Simulation summary

LiTl2ScCl6 (space group Fm-3m) was studied in DD-r2SCANH with spin-orbit coupling, where its calculated Eg equals 6.07 eV. Within GGA-PBEsol, K4MgMoN4 (space group Pban) is found to have a formation energy from the elements of -0.39 eV atom⁻¹. Li2BiSeBr3 (space group R3m) was studied in r2SCAN+D4, where its electron density-of-states effective mass equals 0.66 m0, its smallest splitting between the lowest and next conduction bands near the conduction band minimum equals 1.18 eV, its smallest principal value of the conduction-band effective mass tensor equals 0.26 m0, its effective electron mass mn* in the direction of largest mass equals 16.4 m0, its vertical energy gap from the conduction band edge to the next band up equals 1.28 eV and its hole density-of-states effective mass equals 6.68 m0. KSc3Bi2Te2 (space group R-3m) was studied in GGA-PBEsol, where its ρ equals 6.09 g/cm^3 and its density of states at the Fermi level equals 0.19 per eV per atom. Within r²SCAN, NaFe2TiO6 (space group C2) (remark: the magnetic order is undecided) is found to have a net spin moment of 0.70 μB/atom. Na2CdSnS4 (space group Pc) was studied in r2SCAN, for one domain at 0 K, where its magnitude of the longitudinal piezoelectric coefficient d33 along c equals 29.2 pC/N. Within GGA-PBE, ZrSi4C3Ge2 (space group P3m1) is found to have a formation energy from the elements of 0.05 eV atom⁻¹. Within r2SCAN+U, RbCr2F6 (space group I-4m2) is found to have a ρ of 3.80 g/cm^3. defect chalcopyrite CdAl2Te4 (space group I-4) (wavelength: 2090) was studied in crystal optics for second-harmonic generation (r2SCAN+rVV10's bands, shifted to HSE06's gap), where its Δn at 2090 nm equals 0.008. Within r2SCAN+rVV10, against HSE06's band edges, a P_{S} center in Rb2PdS2 (space group Immm) is found to have a position of the defect's donor level below E_CBM of 1.93 eV, an EA − EV of 1.63 eV and a deepest defect transition level, from the nearer of the VBM and CBM of 0.65 eV. HZO (space group I4_1/a) (biaxially strained by +4.5% in the (001) plane) was studied in GGA-PBE, where its atomic volume equals 12.2 Å^3/atom. Within PBE+D3(BJ), In2PAs (space group Pmn21) is found to have a wavenumber of the lowest-lying optical phonon at the Brillouin zone centre (negative if imaginary) of 54.14 1/cm. HfWTiC (space group P-6m2) was studied in PET-OMAD-S (machine-learned potential), where its atomic volume equals 14.8 Å^3/atom. Within DD-r2SCANH with spin-orbit coupling, CaLaH5 (space group R3m) is found to have an excess of the smallest direct bandgap over the fundamental bandgap at the DD-r2SCANH level of 1.04 eV. Within r²SCAN, CaRu2Al2B (space group P4/mmm) is found to have an electrical resistivity due to phonon scattering at room temperature in the direction of highest conductivity, calculated with r²SCAN of 19.42 uOhm cm, a maximum-to-minimum directional resistivity ratio from the r²SCAN functional of 1.02, an electrical resistivity due to phonon scattering at 77 K, calculated with Ziman's formula and the r2SCAN functional of 2.40 uOhm cm, a relative temperature coefficient of the electron-phonon resistivity, d(ln ρ)/dT, at room temperature of 0.39 % per K, a Drude relaxation time at room temperature (r2SCAN) of 15.0 fs and a plasma energy ħω_p (r2SCAN) of 4.08 eV. Within time-dependent LDA, Tc6IrSi (space group P-6m2) is found to have a main EELS peak energy (TDDFT) of 27.7 eV. Li3Eu3SbAs2 (space group P-62m) was studied in GGA-PBE, where its ρ equals 5.87 g/cm^3, its energy above the convex hull of competing phases equals 1 meV atom⁻¹, its cohesion energy equals 3.16 eV atom⁻¹ and its density of states at the Fermi level equals 0.15 per eV per atom. RbGa3 (space group I-4m2) was studied in G0W0@r2SCAN (with r2SCAN's spin-orbit coupling added), where its minimum vertical band gap from one-shot GW with spin-orbit coupling equals 0.72 eV and its calculated minimum direct gap minus fundamental gap from G0W0 with spin-orbit coupling equals 0.18 eV. SrTm2UO7 (space group Cmcm) (temperature: 300) was studied in Boltzmann equation in PET-OMat, on a structure that the potential relaxed and DFT didn't, where its isotropic average of the lattice thermal conductivity κl at room temperature from MLP-based BTE calculations equals 1.70 W/m-K, its κL along the highest-κL direction (BTE, MLIP, 300 K) equals 1.88 W/m-K, its lowest principal lattice thermal conductivity (LTC) at room temperature from a phonon BTE calculation with a machine learning potential (MLP) equals 1.52 W/m-K, its ratio of maximum to minimum directional lattice thermal conductivity at room temperature from the Boltzmann transport equation with a machine learning interatomic potential equals 1.23, its average isotopically pure lattice thermal conductivity at room temperature (BTE, machine-learning potential) equals 1.70 W/m-K and its average fractional linewidth Γ/ω at room temperature from the phonon BTE with an ML potential equals 5.6 %. Within r2SCAN+rVV10, Cs2BaS2 (space group Ibam) is found to have a net spin moment of 0.00 μB/atom. Within a learned potential, quasi-harmonic to first order, on a structure that the potential relaxed and DFT didn't, Na3TmHg2Pb2 (space group R3m) is found to have an αL (directional avg., 300 K, ML potential) of 29.9 10⁻⁶/K, a Grüneisen γ (300 K, ML potential) of 1.80, an αV KT (300 K, ML potential) of 2.91 MPa/K, an axial thermal expansivity along a at room temperature using a machine-learned force field of 34.2 10⁻⁶/K, a linear thermal expansivity parallel to b at room temperature (machine-learned force field) of 34.2 10⁻⁶/K and a coefficient of linear thermal expansion parallel to c at room temperature (machine learning force field) of 21.4 10⁻⁶/K. scandium(III) telluride (space group R-3m) was studied in PBE+D2 (remark: doubtful: it includes the strain energy of another functional's geometry), where its formation energy from the elements equals -1.15 eV atom⁻¹. Na3GdF6 (space group P2_1/c) was studied in r2SCAN+rVV10, where its calculated Eg equals 6.30 eV. Within r²SCAN, KMn4AsS3 (space group P4/mmm) is found to have a net spin moment of 0.00 μB/atom. BBO (space group Pbcn) was studied in r²SCAN, where its ρ equals 3.75 g/cm^3, its energy above the convex hull of competing phases equals 9 meV atom⁻¹ and its cohesion energy equals 6.57 eV atom⁻¹. In experiments on BaB2O4 (β, R3c), the density is 3.849 g/cm³. AlB2-type titanium diboride (biaxially strained by -1.5% in the (0001) plane) was studied in r²SCAN, where its density of electronic states g(E) within roughly 0.2 eV on either side of the Fermi level equals 0.121 states/eV per atom, its ħω_p (directional average) equals 3.940 eV, its Drude plasma frequency for light polarized in the basal plane equals 4.033 eV, its intraband plasma frequency ωp (E ∥ c) equals 3.749 eV, its bulk resistivity × MFP, directional mean equals 21.74 10⁻¹⁶ Ω m² and its ab-plane ρ × λ equals 20.10 10⁻¹⁶ Ω m². Ba2TiNbO6 (space group Fm-3m) was studied in GGA-PBE, where its net spin moment equals 0.00 μB/atom. Within PET-OMAD-S+D3(BJ) (machine-learned potential), Nowotny–Juza lithium zinc nitride (biaxially strained by +1.5% in the (111) plane) is found to have an E_strained − E_unstrained of 3.420 meV atom⁻¹ and a mean in-plane stress σ∥ (positive = tensile) of 3.880 GPa. Within GGA-PBEsol, boron nitride (space group F-43m) is found to have a unit cell dimension a of 3.608 Å, a ρ of 3.510 g/cm^3 and a mean NN distance of 1.562 Å. As measured, BN (F-43m) has a = 3.615 Å (zinc blende, high-pressure form) and a density of 3.45 g/cm³ (cubic (borazon), single crystal). Within r²SCAN, LiBe2AlSe4 (space group Pc) is found to have a net spin moment of 0.00 μB/atom. Within HSE, Na2DyScSe4 (space group R-3m) (remark: 4f levels left out) is found to have a calculated Eg (direct) of 3.03 eV. Within GGA-PBE, NaMnO2 (space group I41/a) is found to have an atomic volume of 11.1 Å^3/atom. Experimentally, NaMnO2 (C2/m) has a volume of 10.70 Å³/atom (diffraction).